r²SCAN+rVV10 run on BaPb2S3 (barium lead sulfide) (space group Immm) finished: electron DOS mass mde = 1.1 mₑ, conduction band effective density of states Nc at 300 K = 2.9e+19 cm⁻³, energy offset of the second conduction band from the first = 0.10 eV, effective mass (holes) = 0.40 mₑ, valence-band density-of-states effective mass = 1.0 mₑ, hole effective density of states (Nv) at 300 K = 2.5e+19 cm⁻³
HSE06 hybrid DFT run on YPtP (space group P63/mmc) finished: calculated band gap including spin-orbit coupling = 0.00 eV
r²SCAN+rVV10 with HSE06 band edges run on CuGa2AsTe2 (space group I-4m2), Si on Ga's site, in the growth that favours it most finished: ΔEf(q = +1) with the Fermi energy at the VBM = 0.36 eV, ΔEf(q = 0) with the Fermi energy at the VBM = 1.28 eV, ΔEf(q = -1) with the Fermi energy at the VBM = 2.41 eV
r²SCAN with HSE06 band edges run on Y2O4 (space group C2/m), chlorine substituting for oxygen, chemical potentials from equilibrium with the compound's decomposition products, position 4i, (x, y, z) = (0.41, 0, 0.56) finished: formation energy with the Fermi level at midgap = 3.41 eV
strained cells' levels (r²SCAN, without spin-orbit coupling) run on ordered Sn0.5Ge0.5Te (space group R3m) finished: deformation potential Ξ of the conduction band = 2.8 eV
r²SCAN+rVV10 run on ordered KBa0.5Ca0.5Sb (space group Pmc21) finished: electron DOS mass mde = 0.37 mₑ, conduction band effective density of states Nc at 300 K = 5.7e+18 cm⁻³, energy offset of the second conduction band from the first = 0.26 eV, effective mass (holes) = 0.98 mₑ, valence-band density-of-states effective mass = 2.1 mₑ, hole effective density of states (Nv) at 300 K = 7.5e+19 cm⁻³
r²SCAN+rVV10 run on amorphous Sb–Te–Se (10 at.% Sb, 75 at.% Te and 15 at.% Se) (remark: a learned potential made the glass; this method failed its lab check; its conductivities tend to be low) finished: κAF at 600 K = 0.149 W/(m·K)
r2SCAN meta-GGA run on Zn8Se7S (space group F-43m) finished: Kurtz–Perry effective second-harmonic generation coefficient dKP = 17.7 pm/V, maximum second-order NLO coefficient d for co-polarized fundamental and SH waves = 24.1 pm/V, index of refraction = 2.506, Miller's ratio = 0.120 pm/V
GW (G0W0 from r²SCAN) run on Al2GaP2As (space group Imm2) finished: calculated smallest valence-to-conduction band gap at the same k-point = 2.541 eV
QSGW run on sillenite-type bismuth silicon oxide, using the r²SCAN-relaxed structure finished: calculated E_gap = 4.81 eV; vs measured: band gap = 3.25 eV (single crystal, spectroscopic ellipsometry)
HSE06 hybrid DFT run on MoAlLaNaO6 (space group P4/nmm) finished: calculated minimum direct band gap = 1.59 eV, theoretical density = 5.62 g/cc, formation energy with respect to competing phases = 65 meV atom⁻¹
r2SCAN meta-GGA run on AgGa (space group Pnma) finished: small-sphere absorption in water over the 400–700 nm range = 8.2 μm²/μm³, small-sphere absorption in water over the 700–1350 nm range = 2.6 μm²/μm³